Task: estimate the r²SCAN+rVV10 result for C6H8N12Zn (P-1).
Answer: electric field gradient V_zz at Zn -3.53 ×10²¹ V/m², EFG asymmetry parameter η at the Zn site 0.57, magnitude of the Zn quadrupole coupling constant 10.4 MHz and max. NQR freq. (Zn) 2.96 MHz

Q: What does r²SCAN with HSE06 band edges give for Ti on Hf's site in monoclinic HfO2 (P21/c) (remark: further charges may be stable)?
A: The (0/1−) defect level above the top of the valence band is 3.93 eV, the (0/1−) defect level below the bottom of the conduction band is 1.76 eV and the (1−/2−) defect level above the top of the valence band is 5.03 eV.

Q: What does HSE06 give for La4CuTi2O11 (No. 123)?
A: The mean atomic volume is 13.5 Å³/atom.

Q: What does PBEsol give for the point defect V_Cs^0 (site 1 of 2) in Cs3KCl4 (No. 65) (32-atom cell, from the pure elements)?
A: The E_f is 4.99 eV.

Task: estimate the r²SCAN result for Mg3NiPt2 (No. 65).
Answer: average QTAIM charge of Mg 1.60 e, average QTAIM charge of Ni -0.97 e and average QTAIM charge of Pt -1.92 e

Q: What does r²SCAN give for Ba2Pt4Zn3In (P-4m2)?
A: The theoretical fundamental gap including spin–orbit effects is 0.00 eV.

Task: estimate the PBEsol result for the point defect V_N^0 (site 2 of 3) in Hf4Zr2C3N3 (No. 25) (24-atom cell, from the pure elements).
Answer: E_f 3.36 eV

Task: estimate the r²SCAN result for CaGd4ON4 (No. 87).
Answer: formation energy from the elements -2.03 eV/atom

Task: estimate the r²SCAN result for Na3Cd2SbO6 (No. 12).
Answer: mean vibrational wavenumber of the Na sublattice 201 cm^-1, mean vibrational wavenumber of the Cd sublattice 136 cm^-1, mean vibrational wavenumber of the Sb sublattice 228 cm^-1 and mean vibrational wavenumber of the O sublattice 406 cm^-1

Task: estimate the r²SCAN result for MgMn2Pt3 (No. 123).
Answer: average QTAIM charge of Mg 1.61 e, average QTAIM charge of Mn 0.98 e and average QTAIM charge of Pt -1.19 e

Q: What does r²SCAN give for Ca2ZrS4 (Pbam)?
A: The bulk modulus divided by modulus of rigidity is 1.94, the P-wave velocity V_P is 5.83 km/s, the shear wave velocity is 3.22 km/s, the Debye velocity is 3.59 km/s, the θ_Debye is 376 K and the minimum lattice thermal conductivity is 0.85 W m⁻¹ K⁻¹.

Task: estimate the r²SCAN+SOC result for Bi12CoO20 (I23).
Answer: spin contribution to the magnetization 0.11 T

Q: What does r²SCAN give for an Y_Zr-F_O pair in ZrSiO4 (No. 141) (remark: the host may rearrange around F_O–Y_Zr(-2))?
A: The metastable (1−/2−) defect level above the top of the valence band is 4.61 eV.

Task: estimate the r²SCAN+rVV10 result for LaZn5 (10-10) on Cu2CdSnS4 (001) (remark: this method failed a lab check: work of separation).
Answer: separation work 1.89 J m-2

Task: estimate the HSE06 result for the point defect Sc_Mg in La3MgAlS7 (No. 173).
Answer: (1+/0) defect level above the top of the valence band 2.91 eV, (1+/0) defect level below the bottom of the conduction band 0.46 eV, (0/1−) defect level above the top of the valence band 3.35 eV and (0/1−) defect level below the bottom of the conduction band 0.02 eV

Task: estimate the r²SCAN+rVV10 result for a vertical HfS3/GeS heterostructure of monolayers.
Answer: binding energy between the layers 16.74 meV/Å^2, interlayer spacing 3.333 Å and interfacial dipole -0.066 eV

Task: estimate the r²SCAN result for Ti2TaGe (No. 123).
Answer: incompressibility 150 GPa

Task: estimate the HSE06 result for Cm2Tc2O7 (No. 227).
Answer: theoretical E_gap 2.77 eV

Q: What does r²SCAN give for Ti3NbAl2C2 (No. 156)?
A: The density is 4.66 g cm⁻³, the energy above the convex hull of competing phases is 7 meV atom⁻¹, the cohesive energy is 6.12 eV/atom and the DOS at the Fermi level is 0.33 per eV per atom.

Task: estimate the r²SCAN result for Ir4Ge3Si (No. 6).
Answer: C44 81.8 GPa, C55 78.7 GPa, C66 93.7 GPa, C15 -7.0 GPa, C25 -2.0 GPa and C35 4.5 GPa

Task: estimate the r²SCAN+rVV10 with HSE06 band edges result for the Na (110)/Ge2Sb2Te5 (0001) interface (remark: this method failed a lab check: a barrier's change between two metals on one substrate).
Answer: electron injection barrier -0.28 eV and hole injection barrier 0.61 eV

Q: What does r²SCAN give for Pb2HgSn3Se6 (C2/m)?
A: The mean atomic volume is 28.2 Å³/atom.

Q: What does r²SCAN+SOC give for Cu3GaAl2Se6 (No. 5) (remark: The undoped crystal's own electrons and holes change the coefficient by 10 μV/K or more up to 10¹⁸ per cm³ at 900 K, and the second set's often at heavier doping and lower temperature too. Those values hang on the gap, and on giving electrons and holes the same relaxation time. r2SCAN usually makes a gap too narrow. HSE06 gives these bands a gap of 1.87 eV)?
A: The intrinsic Seebeck coefficient along the direction of highest electrical conductivity at 600 K is -665 uV/K, the intrinsic Seebeck coefficient along the direction of highest electrical conductivity at 900 K is -465 uV/K, the S (undoped, second-best conducting axis, 600 K) is -708 uV/K, the S (undoped, second-best conducting axis, 900 K) is -483 uV/K, the 600 K undoped thermopower along the axis of third-highest σ is -734 uV/K and the 900 K undoped thermopower along the axis of third-highest σ is -494 uV/K.

Q: What does r²SCAN give for Sc8Ni2Pt (No. 12)?
A: The density of states at the Fermi level is 0.67 per eV per atom.

Q: What does r²SCAN give for SrAg2Al5 (Immm)?
A: The maximum ρλ over the transport axes is 22.3 ×10⁻¹⁶ Ω m².

Q: What does r²SCAN give for MgIrZnSi (No. 164)?
A: The theoretical fundamental gap including spin–orbit effects is 0.00 eV.

Q: What does r²SCAN give for the O 1s XPS peak of Sr2FeO3Br (No. 129) (reference: IrO2, in space group 136)?
A: The binding energy with respect to the top of the valence band is 528.43 eV, the XPS chemical shift is -1.57 eV, the core-level shift in the initial-state approximation is -2.69 eV and the screening contribution to the core-level shift is 1.12 eV.

Q: What does r²SCAN+rVV10 give for C10H12N6O (C2/c)?
A: The nitrogen 2p occupation number per atom is 3.1 and the mean energy of the filled nitrogen 2p states measured from the valence band edge is -4.25 eV.

Q: What does r²SCAN give for CaSO3 (No. 14) (at 600 K)?
A: The single-grain lattice thermal conductivity κ_l (a axis, 100 nm grain) is 1.2 W m⁻¹ K⁻¹, the lattice contribution to the thermal conductivity along b within one grain of size 100 nm is 2.0 W m⁻¹ K⁻¹ and the c-axis lattice thermal conductivity of a single 100 nm grain is 1.8 W m⁻¹ K⁻¹.

Task: estimate the SevenNet-0+D3(BJ) (machine-learned potential) result for LaNbO4 (No. 216) (remark: without LO-TO splitting).
Answer: highest Γ-point phonon frequency 922 cm^-1
Measurements on LaNbO4 (C2/c) find a highest zone-centre phonon of 803 cm⁻¹ (at room temperature, by Raman spectroscopy, on a polycrystal).

Q: What does r²SCAN+DMFT at 600 K with a fixed double counting give for Ti3Ni4As4 (No. 71) (double counting: fixed, bands: r2scan, kelvin: 600)?
A: The percentage of magnetic-ion-derived states at the poorer edge of the DMFT gap E_g, reported as 0 if E_g is zero or set by a wide band is 0.00 %.

Q: What does r²SCAN give for Sc2Ge5 (Imma)?
A: The density is 5.18 g cm⁻³, the cohesive energy is 4.34 eV/atom and the DOS at the Fermi level is 0.32 per eV per atom.